Calculations on Zr6Pt7Ga16 (space group Fm-3m) with DFT (r2SCAN) yield a Zr 4d orbital occupancy per atom of 3.1, an occupied Zr 4d band centre relative to E_F of -2.42 eV, a Pt 5d orbital occupancy per atom of 8.9, an occupied Pt 5d band centre relative to E_F of -4.61 eV, a Ga 4s orbital occupancy per atom of 1.1 and an occupied Ga 4s band centre relative to E_F of -7.56 eV.
With DFT (r2SCAN), we obtain for BaPt(AsO4)2 (space group P-3) (at 300 K) a third-order anharmonic force in classically sampled thermal configurations as a percent of the harmonic force of 15, a % of heat-carrying phonon scattering from 4ph processes of 16 and a percentage of κ_lat carried by phonon coherences of 13.
With BEEF-vdW, we obtain for Bi2LuO4F (space group C2/m, No. 12) an E_form of -2.19 eV atom⁻¹.
With DFT (r2SCAN), we obtain for a (10-14)-oriented surface of Ba4Al3Ge5 (space group P-6m2, No. 187) (outermost layer Al2Ge2, subsurface 4 Ba) a work function φ of 3.22 eV.
With hybrid DFT (HSE06), we obtain for D0a TaNi3 a V/N of 11.9 A^3/atom. Measurements on TaNi3 (Pmmn) find a volume of 12.34 Å³/atom (diffraction).
Calculations on Zr2N (space group R-3m, No. 166) with rev-vdW-DF2 yield a theoretical E_g of 0.00 eV.
With DFT (r2SCAN), we obtain for RuIr2Ga4Sn (space group Pnn2, No. 34) a V/N of 15.7 A^3/atom.
With AM05, we obtain for Zn5Se2Te3 (space group R3m, No. 160) a V/N of 26.7 A^3/atom.
Calculations on AcMgSnBr (space group R-3m, No. 166) with r2SCAN+rVV10 yield a theoretical E_g of 0.83 eV.
With hybrid DFT (HSE06), we obtain for La3Hf2N6 (space group I4/mmm, No. 139) a theoretical E_g of 0.00 eV.
Calculations on YbMg (space group Pm-3m) with DFT (r2SCAN) yield a CIELAB lightness of 82, a CIE a* of -1, a b* of 5 and a CIELAB chroma of 5.
Calculations on Ta2CuAu (space group Pmm2) with DFT (r2SCAN) yield a theoretical E_g of 0.00 eV.